Task: estimate the r²SCAN result for Zr2FeH2 (I4/mmm).
Answer: volume 12.3 Å^3/atom

Q: What does PBEsol, for the best-conducting or the mean polarisation give for KZr3C2O2 (R-3m) (wavelength: 633, thickness: 10)?
A: The first plasmon energy E_p (best-conducting or mean polarisation) is 1.26 eV and the ħω at interband Im ε = 1 (best-conducting or mean polarization) is 1.32 eV.

Task: estimate the PBEsol result for C_Ge⁰ (3-fold site) in SnSi4C3Ge2 (Cm) (30-atom supercell, elemental reference states) (remark: doubtful: it includes the strain energy of another functional's geometry).
Answer: E_form -1.44 eV

Q: What does HSE06 give for KCaIrH6 (F-43m)?
A: The calculated band-gap energy is 4.59 eV.

Q: What does r2SCAN+U give for AgMnF3 (I4/mcm)?
A: The mass per unit volume is 5.43 g/cm^3.

Q: What does r²SCAN give for iron germanium sulfide (Pmn21)?
A: The largest site-resolved magnetic moment is 3.17 μB, the μ_0M_s is 0.00 T and the E(lowest non-FM order) − E(FM) is -128 meV per magnetic atom.
As measured, Fe2GeS4 (phase not stated) has an ordered moment of 3.6 μB (for Fe, 4.2 K, Fe II site).

Q: What does r²SCAN give for potassium difluoroiodate (Pca21)?
A: The enthalpy of formation is -1.54 eV/atom.
In experiments on it, the formation enthalpy is -876.5 kJ/mol, or -1.514 eV/atom (298 K, solution calorimetry).

Task: estimate the r²SCAN result for La2Pd3Ge5 (Ibam).
Answer: calculated band-gap energy 0.00 eV

Task: estimate the a calculation of effective masses (r2SCAN on HSE06's structure, without spin-orbit coupling) result for CuCdSi3As5 (P1).
Answer: hole effective mass in the lightest direction 0.15 m_e, largest principal effective mass of holes 1.86 m_e, VB1–VB2 splitting at the VBM 0.23 eV, minimum interband spacing to the next-higher band over near-edge electron states 0.76 eV, smallest separation ΔE_min to the next band for near-edge hole states 0.16 eV and mean m* of the heavier charge carrier (r²SCAN) 0.33 m_e

Q: What does r²SCAN give for FePS (P21/c)?
A: The volume is 13.2 Å^3/atom.

Task: estimate the r²SCAN result for K2PtH2 (Fddd).
Answer: volume 20.1 Å^3/atom

Q: What does PBE give for NaCl-type rubidium bromide (biaxial ε_∥ = +3%, (110) plane)?
A: The lowest q = 0 optical phonon frequency ν_opt (minus sign if imaginary) is 57.69 1/cm, the mean clamped-ion dielectric constant is 2.417 and the mean long-wavelength refractive index is 1.555.
As measured, unstrained RbBr (Fm-3m) has an electronic permittivity of 2.3. As measured, unstrained RbBr (rocksalt, Fm-3m) has a refractive index of 1.55 (single crystal).

Task: estimate the r²SCAN result for Li3Ga3SnGe2 (P63mc).
Answer: mass per unit volume 4.97 g/cm^3, cohesive energy per atom 2.98 eV/atom and DOS at E_F 0.094 per eV per atom

Q: What does PBEsol give for ordered In0.5Sc0.5N (R3m)?
A: The static dielectric constant is 12.6.

Task: estimate the r2SCAN+D4 result for NH4PBr4 (P-1).
Answer: enthalpy of formation -0.49 eV/atom

Q: What does optB86b-vdW give for Pb3Ti2Br4 (P-3m1)?
A: The enthalpy of formation is -0.73 eV/atom.

Q: What does r²SCAN give for RaCuMn2O6 (Cm)?
A: The net magnetic moment μ is 0.00 μB per atom.

Q: What does r2SCAN+rVV10 give for LiSi6S (C2/m)?
A: The mass per unit volume is 2.16 g/cm^3, the E_hull (compound itself excluded from the hull) is 65 meV atom⁻¹ and the cohesive energy per atom is 4.51 eV/atom.

Q: What does MACE-MPA-0 (machine-learned potential) give for NbMoCN (P3m1)?
A: The lowest q = 0 optical phonon frequency ν_opt (minus sign if imaginary) is 94.22 1/cm.

Task: estimate the r2SCAN+U result for NiAuF5 (P4/mmm).
Answer: ferromagnetic stabilization energy at fixed geometry -22.8 meV per magnetic atom, Δ(E_AFM − E_FM) per +1% volumetric strain 0.97 meV per magnetic atom, volume change on going from antiparallel to parallel spin order 0.20 %, ferromagnetic moment size normalised to that in the antiparallel configuration 1.04, relative decrease in the AFM stabilization energy for a 1% volume expansion 4.3 % and energy difference E_FM − E_AFM at the same geometry 23 meV per magnetic atom

Task: estimate the PBEsol result for zinc-blende gallium antimonide (uniaxially strained by -2% along [001]).
Answer: Hill-averaged shear modulus G_H 31.10 GPa, polycrystalline Young's modulus (Hill) 78.27 GPa, strain energy 2.097 meV atom⁻¹, Poisson's ratio ν_H in the Hill approximation 0.258, polycrystalline longitudinal sound velocity 4.118 km s⁻¹ and transverse wave speed c_T in a polycrystalline solid 2.351 km s⁻¹
In the lab, unstrained GaSb (F-43m) shows a shear modulus of 34.2 GPa (isotropic average of measured elastic constants), a longitudinal speed of sound of 4.26 km/s (298 K) and a transverse speed of sound of 2.52 km/s. In the lab, unstrained GaSb (cubic, F-43m) shows a Young's modulus of 76 GPa (298 K). In the lab, unstrained GaSb (sphalerite, F-43m) shows a Poisson's ratio of 0.3.

Task: estimate the r²SCAN result for AlB2-type calcium diboride.
Answer: mass per unit volume 2.80 g/cm^3, E_hull (compound itself excluded from the hull) 181 meV atom⁻¹, cohesive energy per atom 5.03 eV/atom and DOS at E_F 0.29 per eV per atom

Task: estimate the r2SCAN+U+rVV10 result for MnPoBr6 (P-31c).
Answer: mass per unit volume 4.85 g/cm^3 and E_hull (compound itself excluded from the hull) -10 meV atom⁻¹

Q: What does r2SCAN+rVV10 give for Ag2SbTe3 (P-3m1)?
A: The enthalpy of formation is -0.07 eV/atom.